Simulation summary

Crystal  Space group  Case  experimental value  Method  Remark  Highest phonon wavenumber at q = 0 (without LO–TO splitting) [1/cm]
Cs2LiNF6  Fm-3m  at 6 GPa  -  PET-OMat-S (machine-learned potential)  without LO-TO splitting  448
M-type YTaO4  -  +3% uniaxial strain along [100], other dimensions held  unstrained YTaO4 (C2/c): highest zone-centre phonon = 825 cm⁻¹ (powder, Raman at room temperature)  PET-OMAD-S (machine-learned potential)  without LO-TO splitting  783
VCr3  No. 71  -  -  r²SCAN  without LO-TO splitting  352
VSe  P63/mmc  -1.6% biaxial strain in the (0001) plane  -  HSE06  not the ground state; without LO-TO splitting  264
TiAu4  I4/m  -  -  r²SCAN  without LO-TO splitting  205
CaAl12Si4O27  P-3  -  -  r²SCAN  without LO-TO splitting  985
Ag2Nb4O11  No. 161  -  -  r²SCAN  without LO-TO splitting  869
LiCdIrH6  No. 216  -  -  PET-MAD-S 1.6 (machine-learned potential)  without LO-TO splitting  2114
AuCN  P6mm  -  highest zone-centre phonon = 2236 cm⁻¹ (powder, infrared spectroscopy)  r2SCAN+rVV10  without LO-TO splitting  2273
HfSi2  No. 180  -  -  HSE06  without LO-TO splitting  354
LaInF6  No. 225  -1% biaxial strain in the (001) plane  -  PBEsol  without LO-TO splitting  600
BeGaAlTe4  I-4  +1.6% biaxial strain in the (001) plane, other dimensions held  -  PET-MAD-S 1.6+D3(BJ) (machine-learned potential)  without LO-TO splitting  432
MgLaNi2P2  No. 164  -1.5% biaxial strain in the (11-20) plane  -  HSE06  without LO-TO splitting  342
Hg5ZnS2Te4  P3m1  on the lattice of Cd5ZnS2Te4  -  PBEsol  without LO-TO splitting  298
C4H14O6P2Sn  No. 14  -  -  r2SCAN+rVV10  without LO-TO splitting  3163
Sr3Sc2O5Se  No. 123  -  -  r²SCAN  without LO-TO splitting  744
Bi2S3  No. 167  +1.6% uniaxial strain along [0001]  -  HSE06  without LO-TO splitting  295
Cd2Ge2AsP3  C2  +2% uniaxial strain along [100]  -  PBEsol  without LO-TO splitting  361
YAlO2S  No. 99  -  -  r²SCAN  without LO-TO splitting  631
Hf5BN4  I4/m  -  -  r²SCAN  without LO-TO splitting  683
Ta5W2  No. 166  -  -  PBEsol  without LO-TO splitting  186
Ca2MnTaO6  No. 11  -  -  r2SCAN+U  without LO-TO splitting  877
AuHSe  P-1  -  -  vdW-DF-C09  without LO-TO splitting  4022
Tl2SnAs2S6  No. 147  -  -  r2SCAN+rVV10  without LO-TO splitting  402
Na2DyWO4(PO4)  No. 73  -  -  r²SCAN  without LO-TO splitting  1146
Zn3BeSe4  I-42m  -  -  r²SCAN  without LO-TO splitting  467
BaGaSbS4  P21/m  -  -  r2SCAN+rVV10  without LO-TO splitting  400
Zr2PtS2Se4  P3m1  -  -  r2SCAN+rVV10  without LO-TO splitting  323
SrCa2NAs  No. 123  on the lattice of SrCa2NSb  -  PET-OMAD-S+D3(BJ) (machine-learned potential)  without LO-TO splitting  343
HgBe4S5  I-4m2  -1% uniaxial strain along [110]  -  r²SCAN  without LO-TO splitting  642
InHI  No. 71  -  -  PBEsol  without LO-TO splitting  4049
KAgC2  P4/mmm  -1.5% biaxial strain in the (110) plane  unstrained KAgC2 (P4/mmm): highest zone-centre phonon = 1963 cm⁻¹ (Raman)  r²SCAN  without LO-TO splitting  2057